First-principles data

| crystal | space group | case | functional | remark | result | observed |
|---|---|---|---|---|---|---|
| MgCdGe$_2$P$_4$ | No. 160 | superlattice with 1/1 periodicity | PET-MAD-S 1.6 (machine-learned potential) | - | stiffness matrix element C44 25.48 GPa; Poisson's ratio (Hill) 0.322; polycrystalline P-wave velocity 5.014 km/s; polycrystalline transverse sound velocity 2.571 km/s; θ$_D$ from elastic constants 302.0 K | - |
| Ga$_2$B$_2$P$_3$Sb | No. 160 | - | PET-MAD-S 1.6 (machine-learned potential) | - | stiffness matrix element C44 58.67 GPa; Poisson's ratio (Hill) 0.221; Vickers hardness H$_V$ from an empirical formula 10.51 GPa; polycrystalline P-wave velocity 6.592 km/s; polycrystalline transverse sound velocity 3.945 km/s; θ$_D$ from elastic constants 501.1 K | - |
| Ba4AuGa | P4/mmm | - | PBEsol | - | stiffness matrix element C44 7.83 GPa; direction-averaged ω$_p$ 2.994 eV; bare in-plane plasma frequency ω$_p$,ab 3.398 eV; bare c-axis plasma frequency ω$_p$,c 1.949 eV; ρ$_{0λ}$ averaged over transport directions 19.44 10⁻¹⁶ Ω m²; (ρλ)_ab 15.59 10⁻¹⁶ Ω m² | - |
| BeAg2GeO4 | I-4 | - | SevenNet-0 (machine-learned potential) | - | stiffness matrix element C44 27.20 GPa; Poisson's ratio (Hill) 0.386; polycrystalline P-wave velocity 4.892 km/s; polycrystalline transverse sound velocity 2.111 km/s; θ$_D$ from elastic constants 308.4 K | - |
| LiYRhSb | No. 216 | - | PBEsol | - | stiffness matrix element C44 69.17 GPa; Poisson's ratio (Hill) 0.276; polycrystalline P-wave velocity 4.920 km/s; polycrystalline transverse sound velocity 2.735 km/s; θ$_D$ from elastic constants 348.3 K | - |
| Sc$_3$C | No. 166 | - | PET-OMat-S (machine-learned potential) | - | stiffness matrix element C44 13.12 GPa; Poisson's ratio (Hill) 0.298; polycrystalline P-wave velocity 5.850 km/s; polycrystalline transverse sound velocity 3.139 km/s; θ$_D$ from elastic constants 385.7 K | - |
| CuHfP$_2$ | No. 129 | - | PBEsol | - | stiffness matrix element C44 68.34 GPa; Poisson's ratio (Hill) 0.295; polycrystalline P-wave velocity 5.343 km/s; polycrystalline transverse sound velocity 2.882 km/s; θ$_D$ from elastic constants 393.6 K | - |
| MgFe2B2 | I4/mmm | - | MACE-MPA-0 (machine-learned potential) | not the ground state | stiffness matrix element C44 83.62 GPa; Poisson's ratio (Hill) 0.296 | - |
| AgZnAsO4 | I-4 | - | SevenNet-0 (machine-learned potential) | - | stiffness matrix element C44 22.25 GPa; Poisson's ratio (Hill) 0.338; polycrystalline P-wave velocity 3.806 km/s; polycrystalline transverse sound velocity 1.885 km/s; θ$_D$ from elastic constants 252.2 K | - |
| Mg2Cd3STe4 | R3m | - | PET-OMAD-S (machine-learned potential) | - | stiffness matrix element C44 11.09 GPa; Poisson's ratio (Hill) 0.353; polycrystalline P-wave velocity 3.458 km/s; polycrystalline transverse sound velocity 1.646 km/s; θ$_D$ from elastic constants 174.3 K | - |
| Sn$_5$Pb$_4$Si$_3$ | No. 156 | - | PET-MAD-S 1.6 (machine-learned potential) | - | stiffness matrix element C44 15.30 GPa; Poisson's ratio (Hill) 0.312; polycrystalline P-wave velocity 3.263 km/s; polycrystalline transverse sound velocity 1.704 km/s; θ$_D$ from elastic constants 176.4 K | - |
| LaScNi$_2$Ga$_2$ | No. 164 | - | MACE-MPA-0 (machine-learned potential) | - | stiffness matrix element C44 23.34 GPa; Poisson's ratio (Hill) 0.308 | - |
| Ru3Ag2Cu2 | I4mm | - | SevenNet-0 (machine-learned potential) | - | stiffness matrix element C44 40.94 GPa; Poisson's ratio (Hill) 0.413; polycrystalline P-wave velocity 4.277 km/s; polycrystalline transverse sound velocity 1.644 km/s; θ$_D$ from elastic constants 228.0 K | - |
| TaPt$_6$Ge | No. 123 | - | PET-MAD-S 1.6 (machine-learned potential) | - | stiffness matrix element C44 59.73 GPa; Poisson's ratio (Hill) 0.340; polycrystalline P-wave velocity 3.802 km/s; polycrystalline transverse sound velocity 1.873 km/s; θ$_D$ from elastic constants 251.0 K | - |
| YPd5Te | P4/mmm | - | PET-OMat-S (machine-learned potential) | - | stiffness matrix element C44 47.17 GPa; Poisson's ratio (Hill) 0.360; polycrystalline P-wave velocity 4.105 km/s; polycrystalline transverse sound velocity 1.919 km/s; θ$_D$ from elastic constants 242.5 K | - |
| Cd$_5$SeTe$_4$ | No. 119 | - | MACE-MPA-0 (machine-learned potential) | - | stiffness matrix element C44 17.64 GPa; Poisson's ratio (Hill) 0.343; polycrystalline P-wave velocity 3.041 km/s; polycrystalline transverse sound velocity 1.488 km/s; θ$_D$ from elastic constants 151.5 K | - |
| Ag | Fm-3m | - | LDA | - | stiffness matrix element C44 61.82 GPa; Poisson's ratio (Hill) 0.373; polycrystalline P-wave velocity 4.094 km/s; polycrystalline transverse sound velocity 1.840 km/s; θ$_D$ from elastic constants 244.6 K | C44 44.3 GPa (single crystal, 293 K, ultrasonic), Poisson's ratio 0.37 (fcc), longitudinal speed of sound 3.7 km/s, transverse speed of sound 1590 m/s, or 1.59 km/s (from measured elastic properties), Debye temperature 227 K (from the heat capacity) |
| Hf$_3$NbC$_2$Si$_2$ | No. 156 | - | PET-OMat-S (machine-learned potential) | - | stiffness matrix element C44 131.6 GPa; Poisson's ratio (Hill) 0.252; polycrystalline P-wave velocity 5.620 km/s; polycrystalline transverse sound velocity 3.237 km/s; θ$_D$ from elastic constants 432.0 K | - |
| CdHgMg$_4$S$_6$ | No. 156 | - | PET-OMat-S (machine-learned potential) | - | stiffness matrix element C44 17.20 GPa; Poisson's ratio (Hill) 0.348; polycrystalline P-wave velocity 4.741 km/s; polycrystalline transverse sound velocity 2.290 km/s; θ$_D$ from elastic constants 264.8 K | - |
| MgYPdAu | No. 216 | - | r2SCAN | - | stiffness matrix element C44 13.41 GPa; Poisson's ratio (Hill) 0.416; polycrystalline P-wave velocity 3.650 km/s; polycrystalline transverse sound velocity 1.385 km/s; θ$_D$ from elastic constants 173.2 K | - |